{"formula": "RbLiHfS3", "sg": "No. 63", "xc": "r2SCAN meta-GGA", "vibrational entropy S_vib at T = 50 K [J/(mol K)]": 24.0, "vibrational entropy S_vib at T = 100 K [J/(mol K)]": 64.8, "vibrational entropy S_vib at T = 200 K [J/(mol K)]": 134.4, "vibrational entropy S_vib at T = 298 K [J/(mol K)]": 184.8, "vibrational entropy S_vib at T = 600 K [J/(mol K)]": 282.6, "vibrational entropy S_vib at T = 1000 K [J/(mol K)]": 357.6}
{"formula": "Mg2P2Se6", "sg": "No. 12", "xc": "r²SCAN+rVV10", "vibrational entropy S_vib at T = 50 K [J/(mol K)]": 39, "vibrational entropy S_vib at T = 100 K [J/(mol K)]": 112, "vibrational entropy S_vib at T = 200 K [J/(mol K)]": 233, "vibrational entropy S_vib at T = 298 K [J/(mol K)]": 319, "vibrational entropy S_vib at T = 600 K [J/(mol K)]": 484, "vibrational entropy S_vib at T = 1000 K [J/(mol K)]": 609}
{"formula": "Li2CaHfF8", "sg": "No. 82", "xc": "r2SCAN meta-GGA", "vibrational entropy S_vib at T = 50 K [J/(mol K)]": 16, "vibrational entropy S_vib at T = 100 K [J/(mol K)]": 59, "vibrational entropy S_vib at T = 200 K [J/(mol K)]": 162, "vibrational entropy S_vib at T = 298 K [J/(mol K)]": 252, "vibrational entropy S_vib at T = 600 K [J/(mol K)]": 439, "vibrational entropy S_vib at T = 1000 K [J/(mol K)]": 587}
{"formula": "cristobalite SiO2", "sg": "No. 92", "xc": "r2SCAN meta-GGA", "vibrational entropy S_vib at T = 50 K [J/(mol K)]": 3.9, "vibrational entropy S_vib at T = 100 K [J/(mol K)]": 11.1, "vibrational entropy S_vib at T = 200 K [J/(mol K)]": 27.6, "vibrational entropy S_vib at T = 298 K [J/(mol K)]": 42.9, "vibrational entropy S_vib at T = 600 K [J/(mol K)]": 80.4, "vibrational entropy S_vib at T = 1000 K [J/(mol K)]": 114.3, "lab value": "standard entropy = 43.41 J/(mol K) (298.15 K, evaluated compilation)"}
{"formula": "Dy3NiGaS7", "sg": "No. 173", "xc": "r2SCAN meta-GGA", "vibrational entropy S_vib at T = 50 K [J/(mol K)]": 38, "vibrational entropy S_vib at T = 100 K [J/(mol K)]": 120, "vibrational entropy S_vib at T = 200 K [J/(mol K)]": 265, "vibrational entropy S_vib at T = 298 K [J/(mol K)]": 371, "vibrational entropy S_vib at T = 600 K [J/(mol K)]": 570, "vibrational entropy S_vib at T = 1000 K [J/(mol K)]": 720}
{"formula": "RbAlF4", "sg": "No. 59", "xc": "r2SCAN meta-GGA", "vibrational entropy S_vib at T = 50 K [J/(mol K)]": 16.2, "vibrational entropy S_vib at T = 100 K [J/(mol K)]": 46.8, "vibrational entropy S_vib at T = 200 K [J/(mol K)]": 102.6, "vibrational entropy S_vib at T = 298 K [J/(mol K)]": 147.0, "vibrational entropy S_vib at T = 600 K [J/(mol K)]": 240.0, "vibrational entropy S_vib at T = 1000 K [J/(mol K)]": 313.8}
{"formula": "Sr2ZnBiAs", "sg": "No. 11", "xc": "r²SCAN+rVV10", "vibrational entropy S_vib at T = 50 K [J/(mol K)]": 41.0, "vibrational entropy S_vib at T = 100 K [J/(mol K)]": 98.0, "vibrational entropy S_vib at T = 200 K [J/(mol K)]": 174.0, "vibrational entropy S_vib at T = 298 K [J/(mol K)]": 221.5, "vibrational entropy S_vib at T = 600 K [J/(mol K)]": 307.5, "vibrational entropy S_vib at T = 1000 K [J/(mol K)]": 371.0}
{"formula": "MgC2S2O6F6", "sg": "No. 148", "xc": "r²SCAN+rVV10", "vibrational entropy S_vib at T = 50 K [J/(mol K)]": 44, "vibrational entropy S_vib at T = 100 K [J/(mol K)]": 109, "vibrational entropy S_vib at T = 200 K [J/(mol K)]": 224, "vibrational entropy S_vib at T = 298 K [J/(mol K)]": 318, "vibrational entropy S_vib at T = 600 K [J/(mol K)]": 537, "vibrational entropy S_vib at T = 1000 K [J/(mol K)]": 729}
{"formula": "Lu2Zr2O7", "sg": "No. 12", "xc": "r2SCAN meta-GGA", "vibrational entropy S_vib at T = 50 K [J/(mol K)]": 23, "vibrational entropy S_vib at T = 100 K [J/(mol K)]": 74, "vibrational entropy S_vib at T = 200 K [J/(mol K)]": 172, "vibrational entropy S_vib at T = 298 K [J/(mol K)]": 250, "vibrational entropy S_vib at T = 600 K [J/(mol K)]": 417, "vibrational entropy S_vib at T = 1000 K [J/(mol K)]": 551}
{"formula": "SrCaMgAs2", "sg": "No. 36", "xc": "r²SCAN+rVV10", "vibrational entropy S_vib at T = 50 K [J/(mol K)]": 18.5, "vibrational entropy S_vib at T = 100 K [J/(mol K)]": 59.5, "vibrational entropy S_vib at T = 200 K [J/(mol K)]": 127.0, "vibrational entropy S_vib at T = 298 K [J/(mol K)]": 172.5, "vibrational entropy S_vib at T = 600 K [J/(mol K)]": 257.0, "vibrational entropy S_vib at T = 1000 K [J/(mol K)]": 320.0}
{"formula": "Ta2FePtSn2", "sg": "No. 122", "xc": "r2SCAN meta-GGA", "vibrational entropy S_vib at T = 50 K [J/(mol K)]": 17.4, "vibrational entropy S_vib at T = 100 K [J/(mol K)]": 64.2, "vibrational entropy S_vib at T = 200 K [J/(mol K)]": 144.6, "vibrational entropy S_vib at T = 298 K [J/(mol K)]": 199.2, "vibrational entropy S_vib at T = 600 K [J/(mol K)]": 300.6, "vibrational entropy S_vib at T = 1000 K [J/(mol K)]": 376.2}
{"formula": "Pb2CdO2Cl2", "sg": "C2/m", "xc": "r²SCAN+rVV10", "vibrational entropy S_vib at T = 50 K [J/(mol K)]": 45.5, "vibrational entropy S_vib at T = 100 K [J/(mol K)]": 106.4, "vibrational entropy S_vib at T = 200 K [J/(mol K)]": 194.6, "vibrational entropy S_vib at T = 298 K [J/(mol K)]": 255.5, "vibrational entropy S_vib at T = 600 K [J/(mol K)]": 371.0, "vibrational entropy S_vib at T = 1000 K [J/(mol K)]": 459.2}
{"formula": "Ca4Sn3GeN8", "sg": "No. 166", "xc": "r2SCAN meta-GGA", "vibrational entropy S_vib at T = 50 K [J/(mol K)]": 13, "vibrational entropy S_vib at T = 100 K [J/(mol K)]": 67, "vibrational entropy S_vib at T = 200 K [J/(mol K)]": 198, "vibrational entropy S_vib at T = 298 K [J/(mol K)]": 312, "vibrational entropy S_vib at T = 600 K [J/(mol K)]": 557, "vibrational entropy S_vib at T = 1000 K [J/(mol K)]": 754}
{"formula": "YPdF5", "sg": "No. 2", "xc": "r2SCAN meta-GGA", "vibrational entropy S_vib at T = 50 K [J/(mol K)]": 27.3, "vibrational entropy S_vib at T = 100 K [J/(mol K)]": 71.4, "vibrational entropy S_vib at T = 200 K [J/(mol K)]": 145.6, "vibrational entropy S_vib at T = 298 K [J/(mol K)]": 201.6, "vibrational entropy S_vib at T = 600 K [J/(mol K)]": 313.6, "vibrational entropy S_vib at T = 1000 K [J/(mol K)]": 400.4}
{"formula": "Ca4P6N12S", "sg": "I-43m", "xc": "r2SCAN meta-GGA", "vibrational entropy S_vib at T = 50 K [J/(mol K)]": 18, "vibrational entropy S_vib at T = 100 K [J/(mol K)]": 76, "vibrational entropy S_vib at T = 200 K [J/(mol K)]": 207, "vibrational entropy S_vib at T = 298 K [J/(mol K)]": 331, "vibrational entropy S_vib at T = 600 K [J/(mol K)]": 628, "vibrational entropy S_vib at T = 1000 K [J/(mol K)]": 890}
{"formula": "MgCd2O3", "sg": "Cmc21", "xc": "r2SCAN meta-GGA", "vibrational entropy S_vib at T = 50 K [J/(mol K)]": 18.0, "vibrational entropy S_vib at T = 100 K [J/(mol K)]": 47.4, "vibrational entropy S_vib at T = 200 K [J/(mol K)]": 101.4, "vibrational entropy S_vib at T = 298 K [J/(mol K)]": 145.2, "vibrational entropy S_vib at T = 600 K [J/(mol K)]": 238.2, "vibrational entropy S_vib at T = 1000 K [J/(mol K)]": 312.0}
{"formula": "suolunite (Ca2Si2O5(OH)2·H2O)", "xc": "r2SCAN meta-GGA", "vibrational entropy S_vib at T = 50 K [J/(mol K)]": 11, "vibrational entropy S_vib at T = 100 K [J/(mol K)]": 50, "vibrational entropy S_vib at T = 200 K [J/(mol K)]": 141, "vibrational entropy S_vib at T = 298 K [J/(mol K)]": 222, "vibrational entropy S_vib at T = 600 K [J/(mol K)]": 411, "vibrational entropy S_vib at T = 1000 K [J/(mol K)]": 579}
{"formula": "RbMnBr3", "sg": "P63cm", "xc": "r²SCAN+U+rVV10", "vibrational entropy S_vib at T = 50 K [J/(mol K)]": 53.0, "vibrational entropy S_vib at T = 100 K [J/(mol K)]": 115.0, "vibrational entropy S_vib at T = 200 K [J/(mol K)]": 193.0, "vibrational entropy S_vib at T = 298 K [J/(mol K)]": 241.0, "vibrational entropy S_vib at T = 600 K [J/(mol K)]": 327.0, "vibrational entropy S_vib at T = 1000 K [J/(mol K)]": 390.5}
{"formula": "Bi2O3", "sg": "P21/c", "xc": "r2SCAN meta-GGA", "vibrational entropy S_vib at T = 50 K [J/(mol K)]": 23.5, "vibrational entropy S_vib at T = 100 K [J/(mol K)]": 55.5, "vibrational entropy S_vib at T = 200 K [J/(mol K)]": 108.0, "vibrational entropy S_vib at T = 298 K [J/(mol K)]": 147.5, "vibrational entropy S_vib at T = 600 K [J/(mol K)]": 227.0, "vibrational entropy S_vib at T = 1000 K [J/(mol K)]": 289.0, "lab value": "Bi2O3 (monoclinic, P21/c): standard entropy = 151.5 J/(mol K) (298 K)"}
{"formula": "Hg3(BO3)2", "sg": "No. 167", "xc": "r²SCAN+rVV10", "vibrational entropy S_vib at T = 50 K [J/(mol K)]": 44, "vibrational entropy S_vib at T = 100 K [J/(mol K)]": 102, "vibrational entropy S_vib at T = 200 K [J/(mol K)]": 191, "vibrational entropy S_vib at T = 298 K [J/(mol K)]": 260, "vibrational entropy S_vib at T = 600 K [J/(mol K)]": 409, "vibrational entropy S_vib at T = 1000 K [J/(mol K)]": 536}
{"formula": "beta-Li3PO4", "xc": "r2SCAN meta-GGA", "vibrational entropy S_vib at T = 50 K [J/(mol K)]": 3.2, "vibrational entropy S_vib at T = 100 K [J/(mol K)]": 16.8, "vibrational entropy S_vib at T = 200 K [J/(mol K)]": 59.2, "vibrational entropy S_vib at T = 298 K [J/(mol K)]": 103.2, "vibrational entropy S_vib at T = 600 K [J/(mol K)]": 210.4, "vibrational entropy S_vib at T = 1000 K [J/(mol K)]": 303.2, "lab value": "Li3PO4 (orthorhombic): standard entropy = 105 J/(mol K)"}
{"formula": "Rh2(SO4)3", "sg": "No. 148", "xc": "r2SCAN meta-GGA", "vibrational entropy S_vib at T = 50 K [J/(mol K)]": 17, "vibrational entropy S_vib at T = 100 K [J/(mol K)]": 65, "vibrational entropy S_vib at T = 200 K [J/(mol K)]": 170, "vibrational entropy S_vib at T = 298 K [J/(mol K)]": 262, "vibrational entropy S_vib at T = 600 K [J/(mol K)]": 483, "vibrational entropy S_vib at T = 1000 K [J/(mol K)]": 678}
{"formula": "Hf4CN3", "sg": "Pm-3m", "xc": "r2SCAN meta-GGA", "vibrational entropy S_vib at T = 50 K [J/(mol K)]": 12.0, "vibrational entropy S_vib at T = 100 K [J/(mol K)]": 48.8, "vibrational entropy S_vib at T = 200 K [J/(mol K)]": 118.4, "vibrational entropy S_vib at T = 298 K [J/(mol K)]": 175.2, "vibrational entropy S_vib at T = 600 K [J/(mol K)]": 296.8, "vibrational entropy S_vib at T = 1000 K [J/(mol K)]": 394.4}
{"formula": "Y2Mo2O7", "sg": "No. 88", "xc": "r²SCAN+U", "vibrational entropy S_vib at T = 50 K [J/(mol K)]": 13, "vibrational entropy S_vib at T = 100 K [J/(mol K)]": 53, "vibrational entropy S_vib at T = 200 K [J/(mol K)]": 142, "vibrational entropy S_vib at T = 298 K [J/(mol K)]": 220, "vibrational entropy S_vib at T = 600 K [J/(mol K)]": 386, "vibrational entropy S_vib at T = 1000 K [J/(mol K)]": 520}
{"formula": "As2SeS2", "sg": "P21/c", "xc": "r²SCAN+rVV10", "vibrational entropy S_vib at T = 50 K [J/(mol K)]": 25.5, "vibrational entropy S_vib at T = 100 K [J/(mol K)]": 65.0, "vibrational entropy S_vib at T = 200 K [J/(mol K)]": 128.0, "vibrational entropy S_vib at T = 298 K [J/(mol K)]": 172.0, "vibrational entropy S_vib at T = 600 K [J/(mol K)]": 255.5, "vibrational entropy S_vib at T = 1000 K [J/(mol K)]": 318.0}
{"formula": "NiSi2", "sg": "No. 225", "xc": "r2SCAN meta-GGA", "vibrational entropy S_vib at T = 50 K [J/(mol K)]": 2.4, "vibrational entropy S_vib at T = 100 K [J/(mol K)]": 12.0, "vibrational entropy S_vib at T = 200 K [J/(mol K)]": 39.3, "vibrational entropy S_vib at T = 298 K [J/(mol K)]": 62.7, "vibrational entropy S_vib at T = 600 K [J/(mol K)]": 110.7, "vibrational entropy S_vib at T = 1000 K [J/(mol K)]": 147.9, "lab value": "standard entropy = 65.3 J/(mol K) (298 K)"}
{"formula": "VSe3", "sg": "No. 11", "xc": "r²SCAN+rVV10", "vibrational entropy S_vib at T = 50 K [J/(mol K)]": 17.2, "vibrational entropy S_vib at T = 100 K [J/(mol K)]": 49.6, "vibrational entropy S_vib at T = 200 K [J/(mol K)]": 102.4, "vibrational entropy S_vib at T = 298 K [J/(mol K)]": 138.4, "vibrational entropy S_vib at T = 600 K [J/(mol K)]": 205.6, "vibrational entropy S_vib at T = 1000 K [J/(mol K)]": 256.4}
{"formula": "MoTe2", "sg": "No. 187", "xc": "r²SCAN+rVV10", "vibrational entropy S_vib at T = 50 K [J/(mol K)]": 12.3, "vibrational entropy S_vib at T = 100 K [J/(mol K)]": 37.5, "vibrational entropy S_vib at T = 200 K [J/(mol K)]": 78.3, "vibrational entropy S_vib at T = 298 K [J/(mol K)]": 105.6, "vibrational entropy S_vib at T = 600 K [J/(mol K)]": 156.6, "vibrational entropy S_vib at T = 1000 K [J/(mol K)]": 194.4, "lab value": "MoTe2 (P63/mmc): standard entropy = 115.27 J/(mol K)"}
{"formula": "Na2CaVO(PO4)2", "sg": "No. 62", "xc": "r²SCAN+U", "vibrational entropy S_vib at T = 50 K [J/(mol K)]": 12, "vibrational entropy S_vib at T = 100 K [J/(mol K)]": 58, "vibrational entropy S_vib at T = 200 K [J/(mol K)]": 168, "vibrational entropy S_vib at T = 298 K [J/(mol K)]": 261, "vibrational entropy S_vib at T = 600 K [J/(mol K)]": 468, "vibrational entropy S_vib at T = 1000 K [J/(mol K)]": 645}
{"formula": "monoclinic BaCO3", "sg": "P21/m", "xc": "r2SCAN meta-GGA", "vibrational entropy S_vib at T = 50 K [J/(mol K)]": 12.5, "vibrational entropy S_vib at T = 100 K [J/(mol K)]": 39.5, "vibrational entropy S_vib at T = 200 K [J/(mol K)]": 82.5, "vibrational entropy S_vib at T = 298 K [J/(mol K)]": 113.0, "vibrational entropy S_vib at T = 600 K [J/(mol K)]": 179.0, "vibrational entropy S_vib at T = 1000 K [J/(mol K)]": 235.5, "lab value": "BaCO3 (Pnma): standard entropy = 112.1 J/(mol K) (298.15 K, evaluated compilation)"}
{"formula": "AgScCr2O8", "sg": "No. 119", "xc": "r2SCAN meta-GGA", "vibrational entropy S_vib at T = 50 K [J/(mol K)]": 23, "vibrational entropy S_vib at T = 100 K [J/(mol K)]": 78, "vibrational entropy S_vib at T = 200 K [J/(mol K)]": 181, "vibrational entropy S_vib at T = 298 K [J/(mol K)]": 263, "vibrational entropy S_vib at T = 600 K [J/(mol K)]": 437, "vibrational entropy S_vib at T = 1000 K [J/(mol K)]": 581}
{"formula": "Cu2ZrIn", "sg": "No. 225", "xc": "r2SCAN meta-GGA", "vibrational entropy S_vib at T = 50 K [J/(mol K)]": 16.0, "vibrational entropy S_vib at T = 100 K [J/(mol K)]": 54.0, "vibrational entropy S_vib at T = 200 K [J/(mol K)]": 111.6, "vibrational entropy S_vib at T = 298 K [J/(mol K)]": 149.2, "vibrational entropy S_vib at T = 600 K [J/(mol K)]": 217.6, "vibrational entropy S_vib at T = 1000 K [J/(mol K)]": 268.0}